Computed values

trigonal I3Sb; r2SCAN+rVV10; theoretical E_g: 2.25 eV [observed: band gap = 2.3 eV]
hexagonal LiO in P63/mmc, at 3 GPa; DFT-PBE; theoretical E_g: 2.09 eV [observed: LiO (P63/mmc) at ambient pressure: optical gap = 3.0 eV (powder, 295 K, UV/Vis diffuse reflectance)]
ordered Mg0.75Hg0.25Se in P-43m; GW (G0W0 from PBE); theoretical E_g: 2.36 eV
AgCl6CuRb2 in Fm-3m; r2SCAN+rVV10; theoretical E_g: 0.00 eV
LuO3Tm in R-3; DFT-HSE06 (remark: 4f levels left out); theoretical E_g: 5.95 eV
Cl2O3OsTi in Pmmm, no spin; DFT-r2SCAN; theoretical E_g: 0.00 eV
CaCl2 in Fm-3m; DFT-HSE06; theoretical E_g: 6.41 eV [observed: CaCl2 (Pnnm): band gap = 10.5 eV (single crystal, XPS and quantum yield)]
PdSnTi in F-43m, on the lattice of HfPdSn; GW (G0W0 from PBE); theoretical E_g: 0.53 eV
AgBiBr6Cs2 double perovskite, at 3 GPa; vdW-DF2; theoretical E_g: 1.25 eV [observed: AgBiBr6Cs2 (double perovskite, Fm-3m) at ambient pressure: band gap = 2.1 eV (single crystal, indirect)]
monoclinic AlF6Na3; DFT-r2SCAN; theoretical E_g: 7.98 eV
fluorite-type Al2Cu, (110)-oriented surface, 10.2 Å film; DFT-PBE; theoretical E_g: 0.00 eV [observed: bulk Al2Cu (Al2Cu type, I4/mcm): band gap = 0 eV (a metal, no gap)]
N2NaW in P63/mmc; DFT-r2SCAN; theoretical E_g: 0.00 eV